{"formula": "CaPd2Al", "sg": "Pmmn", "xc": "DFT-r2SCAN", "principal EFG component Vzz at the Ca site [×10²¹ V/m²]": -2.94, "ηQ(Ca)": 0.50, "magnitude of CQ(Ca) [MHz]": 2.90, "highest nuclear quadrupole resonance frequency of calcium [MHz]": 0.606, "principal EFG component Vzz at the Pd site [×10²¹ V/m²]": 8.02, "ηQ(Pd)": 0.59}
{"formula": "NH4FePO4·H2O", "sg": "Pc", "xc": "r2SCAN+U+rVV10", "bulk modulus [GPa]": 55}
{"formula": "TmMoO4F", "sg": "C2/m", "case": "O vacancy, site 8j at 0.21 0.31 0.16", "xc": "r2SCAN with HSE06 band edges", "remark": "further charges may be stable", "unpaired electron count at charge +2": 0.00, "unpaired electron count at charge +1": 1, "unpaired electron count at charge 0": 0.00, "unpaired electron count at charge -1": 1}
{"formula": "Re7B3", "sg": "P63mc", "xc": "DFT-r2SCAN", "average partial charge on rhenium by Bader partitioning [e]": 0.24, "average partial charge on boron by Bader partitioning [e]": -0.56}
{"formula": "Sr5V3O12F", "sg": "P63/m", "case": "Mo on V's site", "xc": "r2SCAN with HSE06 band edges", "unpaired electron count at charge +1": 0.00, "unpaired electron count at charge 0": 1, "unpaired electron count at charge -1": 0.00}
{"formula": "ilmenite-type ZnGeO3", "case": "-2.25% biaxial strain parallel to (11-20)", "xc": "DFT-PBEsol", "calculated energy band gap [eV]": 2.5}
{"formula": "NaCl-type YAs", "xc": "HSE06 with spin–orbit coupling", "electrical conductivity per relaxation time σ/τ of the undoped material at room temperature [×10¹⁸ per Ω m s]": 53, "electrical conductivity per relaxation time σ/τ of the undoped material at 600 K [×10¹⁸ per Ω m s]": 55, "electrical conductivity per relaxation time σ/τ of the undoped material at 900 K [×10¹⁸ per Ω m s]": 58}
{"formula": "rhombohedral V2CrAlO6", "sg": "R3, #146", "xc": "r2SCAN+U", "distance between the nearest aluminum and oxygen atoms [Å]": 1.86, "distance between the nearest chromium and oxygen atoms [Å]": 1.96, "distance between the nearest vanadium and oxygen atoms [Å]": 1.97}
{"formula": "orthorhombic Al3Zn2Hf3", "sg": "Cmcm, #63", "xc": "DFT-r2SCAN", "real part of the dielectric constant at a wavelength of 633 nm": 0.05, "imaginary part of the dielectric constant at a wavelength of 633 nm": 19}
{"formula": "orthorhombic Ru48CoW15", "sg": "Fmm2, #42", "xc": "DFT-r2SCAN", "formation energy from the elements [eV atom⁻¹]": 0.0}
{"formula": "monoclinic PtNi5Fe4", "sg": "C2/m, #12", "xc": "DFT-r2SCAN", "Fe 3d partial density of states at the Fermi level per eV per Fe atom": 0.61, "Ni 3d partial density of states at the Fermi level per eV per Ni atom": 0.46, "Pt 5d partial density of states at the Fermi level per eV per Pt atom": 0.25}
{"formula": "trigonal Ni2CaSrAs2", "sg": "P-3m1, #164", "xc": "DFT-r2SCAN", "magnitude of CQ(Ca) [MHz]": 0.943, "highest nuclear quadrupole resonance frequency of calcium [MHz]": 0.202, "principal EFG component Vzz at the Ni site [×10²¹ V/m²]": 0.78, "ηQ(Ni)": 0.00, "magnitude of CQ(Ni) [MHz]": 3.05, "highest nuclear quadrupole resonance frequency of nickel [MHz]": 1.52}
{"formula": "rutile VO2", "xc": "HSE12s", "magnetic moment [Bohr magnetons per atom]": 0.3}
{"formula": "tetragonal AuMg2Ge", "sg": "P4/mmm, #123", "xc": "DFT-r2SCAN", "interband ε2 at 0.5 eV": 60, "interband ε2 at 0.75 eV": 46, "interband ε2 at 1 eV": 27, "interband ε2 at 1.25 eV": 18, "interband ε2 at 1.5 eV": 11, "interband ε2 at 2 eV": 4.8}
{"formula": "monoclinic TiTlNaO3", "sg": "C2/c, #15", "xc": "r2SCAN shifted to the HSE06 gap", "refractive index along the a axis at 589 nm": 2.18, "b-axis refractive index at 589 nm": 2.26, "refractive index at 589 nm normal to the ab plane": 2.30}
{"formula": "tetragonal NiFe2MnN", "sg": "P4/mmm, #123", "xc": "r2SCAN with spin–orbit coupling", "orbital moment of Ni for c-axis magnetisation [Bohr magnetons]": 0.067, "orbital moment of N for c-axis magnetisation [Bohr magnetons]": 0.002}
{"formula": "orthorhombic CuAgS", "sg": "Pnma, #62", "xc": "DFT-r2SCAN", "ε∞": 10.5, "ionic dielectric constant": 5.44, "refr. index": 3.25, "birefringence": 0.501, "reflectance in the transparent region below the gap": 0.280, "clamped-ion polarisability [Å³ per formula unit]": 9.70}
{"formula": "tetragonal RhCeAsO", "sg": "P4/nmm, #129", "xc": "DFT-r2SCAN", "formation energy from the elements [eV atom⁻¹]": -2.1}
{"formula": "CaYNi2As2", "sg": "P-3m1", "case": "neutral Ca vacancy, 24-atom cell, from the pure elements", "xc": "DFT (LDA)", "remark": "doubtful: it includes the strain energy of another functional's geometry", "E_form [eV]": 4.1}
{"formula": "tetragonal InRu5Zr2Si2", "sg": "P4/mbm, #127", "xc": "DFT-r2SCAN", "volume [A^3/atom]": 16}
{"formula": "monoclinic VAlCa2O5", "sg": "Cm, #8", "case": "calculated at 600 K", "xc": "r2SCAN+U", "frequency at which the normalised accumulated lattice thermal conductivity reaches 50% [1/cm]": 91, "frequency at which the normalised accumulated lattice thermal conductivity reaches 90% [1/cm]": 496}
{"formula": "orthorhombic TiCdO3", "sg": "Pnma, #62", "experiment": "band gap = 2.8 eV (powder, diffuse reflectance), density = 6.32 g/cm³ (perovskite)", "xc": "r2SCANh", "calculated minimum direct band gap [eV]": 3.55, "calculated band gap including spin-orbit coupling [eV]": 3.55, "crystallographic density Dx [g/cm^3]": 6.35}
{"formula": "trigonal Co2CaBa3O8", "sg": "P-3m1, #164", "xc": "r2SCAN+U", "electron DOS effective mass [m0]": 14, "effective density of states for electrons at room temperature [cm^-3]": 1.3e+21, "separation between the lowest conduction band and the next one of the same spin [eV]": 0.00, "hole effective mass [m0]": 5.2, "density-of-states mass md* for holes [m0]": 14, "effective valence band density of states (300 K) [cm^-3]": 1.2e+21}
{"formula": "LaV0.75As0.25O4", "sg": "P2_1/c, #14", "case": "substitutionally disordered alloy", "xc": "DFT-r2SCAN", "mixing energy [meV per atom]": -0.1, "alloy interaction parameter [eV per shared site]": -0.002, "crystallographic density Dx [g/cm^3]": 5.17, "volume expansion relative to Vegard's rule [%]": 0.0}
{"formula": "rhombohedral CuSr2Si", "sg": "R3m, #160", "case": "in the Sr2CuGa lattice", "xc": "HISS", "magnetic moment [Bohr magnetons per atom]": 0.1}
{"formula": "LaAu2B2C", "sg": "I4/mmm", "xc": "DFT-PBEsol", "remark": "without LO-TO splitting", "top zone-centre optical mode [1/cm]": 1395}
{"formula": "tetragonal Zn4HgTe5", "sg": "I-4m2, #119", "case": "external pressure of 8 GPa", "xc": "SCAN", "calculated minimum vertical band gap [eV]": 1.288}
{"formula": "monoclinic Tl3Ca3SeS2Cl3", "sg": "Cm, #8", "xc": "r2SCAN+rVV10", "minimum optical phonon frequency ω_min at the Γ point (imaginary modes negative) [1/cm]": 41.76}
{"formula": "orthorhombic Zn2La3Si3", "sg": "Cmcm, #63", "xc": "DFT-r2SCAN", "3p orbital population per Si atom (occupied states)": 3.2, "Si 3p-band center vs. EF (occupied states) [eV]": -2.49}
{"formula": "YMoB4", "sg": "Pbam", "case": "C on B's site, site 4h at 0.11 0.55 0.5, in the growth that favours it most", "xc": "r2SCAN with HSE06 band edges", "formation energy with the Fermi level at midgap [eV]": 0.57}
{"formula": "Mn2Co2Ir2GaAl", "sg": "P-4m2", "xc": "DFT-r2SCAN", "maximum spin moment within an atomic sphere [Bohr magnetons]": 3.61}
{"formula": "tetragonal AcHO", "sg": "P4/nmm, #129", "xc": "DD-r2SCANH with spin-orbit coupling", "calculated energy band gap [eV]": 4.6}